At the DFT (PBEsol) level, Lu3CuAg2O6 (C2/m, monoclinic) shows a static relative permittivity of 11.7.
According to r²SCAN+rVV10 with HSE06 band edges, V_H in C18H15CrNO3 (P-1, triclinic) (site multiplicity 2, Wyckoff letter i, coordinates 0.18, 0.81, 0.85) (remark: further charges may be stable) has a (0/−) thermodynamic transition level above the valence band edge of 3.20 eV and a (0/−) thermodynamic transition level below the conduction band edge of 0.77 eV.
At the r2SCAN meta-GGA level, V_C (q = 0) in Sc2(CN2)3 (R-3c, rhombohedral) (in the carbon-rich limit) shows a formation energy before relaxation of 8.27 eV and a total magnetic moment change ΔM of 2 μB.
According to GW (G₀W₀@HSE06), cubic CsCdCl3 (Pm-3m, cubic) has a calculated electronic band gap of 4.28 eV. As measured, CsCdCl3 (P63/mmc) has an optical gap of 4.75 eV (optical absorption).
According to DFT (PBEsol), RbNaZn2P2 (P4mm, tetragonal) has a ΔHf of -0.39 eV per atom.
At the r2SCAN meta-GGA level, Ta3Sn on BeTe(001) shows an interfacial energy of 1.00 J m-2.
At the SCAN level, BeZnSn2As4 (I-42m, tetragonal) shows a harmonic average of the effective mass of holes over crystal directions of 0.085 m0.
According to r2SCAN meta-GGA, Fe2GeS4 (Pnma) has an average second-order on-site IFC of Fe atoms of 75 N/m, an average second-order on-site IFC of Ge atoms of 244 N/m and an average second-order on-site IFC of S atoms of 132 N/m.
According to r2SCAN meta-GGA, Y4Cu7O16 (P-1) has an E above hull of 57 meV atom⁻¹, a cohesive energy (E_coh) of 5.16 eV per atom and a crystal density of 5.85 g/cm^3.
According to r2SCAN meta-GGA, HgMoO4 (C2/c, monoclinic) (temp. 300 K) has a percentage ratio of third-order to harmonic forces under classical thermal sampling of 15, a percent of heat-carrying phonon scattering due to four-phonon processes of 13 and a percentage of lattice thermal conductivity from wave-like tunnelling of 7.
At the BEEF-vdW level, HfPtSn (F-43m) shows a ΔHf of -0.87 eV per atom.
At the r2SCAN meta-GGA level, NiVO4 (P2/c) (-2.25% uniaxial strain along [010]) shows an a-axis lattice constant of 4.351 Å, a unit-cell parameter b of 5.253 Å, a lattice constant c of 4.821 Å, a crystal density of 5.235 g/cm^3, an average nearest-neighbor distance ⟨dNN⟩ of 1.821 Å and a shortest center-to-vertex distance in the Ni coordination polyhedron of 1.883 Å.
At the r²SCAN+U+rVV10 level, PbFe2I8 (C2/m, monoclinic) shows a spacing between the uppermost valence band and the next one of like spin of 0.00 eV.
According to DFT-LDA, ZrTiSi2 (P21/m, monoclinic) (remark: doubtful: it includes the strain energy of another functional's geometry) has a ΔHf of -0.89 eV per atom.
At the r²SCAN+U level, La2CuRhO6 (P21/m) shows a DOS at the Fermi level of 0.19 per eV per atom.
At the r2SCAN meta-GGA level, Sc8CoAl2 (Immm, orthorhombic) shows an unscreened plasma frequency of 2.32 eV, a Fermi-surface rms average of vF of 2.38 ×10⁵ m/s, an interconnect figure of merit ρλ of 23.0 ×10⁻¹⁶ Ω m², a minimum plasma frequency of 1.86 eV, a plasma frequency along the direction where it is highest of 2.68 eV and a resistivity scaling figure of merit ρλ for the best axis of 17.7 ×10⁻¹⁶ Ω m².
According to PET-OMat-S (machine-learned potential), W3Ru2Ni (P4/mmm, tetragonal) has an incompressibility of 269 GPa.
According to HSE06+BSE, KB3S5 (P1, triclinic) has a binding energy of the lowest zero-momentum exciton of 0.979 eV, an EX (lowest bright state) of 2.914 eV and a BSE refractive index at 589 nm of 2.317.
According to r2SCAN meta-GGA, CuSnP (P-6m2) has a ⟨V_Bader⟩(Cu) of 13.7 Å3, a ⟨V_Bader⟩(Sn) of 22.6 Å3 and a ⟨V_Bader⟩(P) of 20.5 Å3.
According to r²SCAN50, Cs3P (P6/mmm, hexagonal) has a calculated electronic band gap of 1.02 eV.
According to r2SCAN meta-GGA, ScZrAs2 (R-3m, rhombohedral) has a modulus of the zirconium nuclear quadrupole coupling e²Qq/h of 4.84 MHz, a highest zero-field quadrupole resonance frequency of the Zr nuclei of 1.45 MHz, a principal component of the electric field gradient at the arsenic site of -0.25 ×10²¹ V/m², a quadrupole asymmetry parameter for arsenic of 0.00, a modulus of the arsenic nuclear quadrupole coupling e²Qq/h of 1.90 MHz and a highest zero-field quadrupole resonance frequency of the As nuclei of 0.950 MHz.
According to r2SCAN meta-GGA, Cu6WSiS8 (P63mc) (at 600 K) has a 50% thermal conductivity accumulation frequency at 100 nm grain size of 41 cm⁻¹ and a 90% thermal conductivity accumulation frequency at 100 nm grain size of 57 cm⁻¹.
According to CHGNet 0.3.0+D3(BJ) (machine-learned potential), MgBe2SeS2 (Cc, monoclinic) (uniaxial strain ∥ [001]: +2.4%) has an E_strain of 1.963 meV atom⁻¹ and a uniaxial normal stress (compression negative) of 1.577 GPa.
According to HSE06 hybrid DFT, La6PuO12 (R-3) has a calculated electronic band gap of 2.75 eV.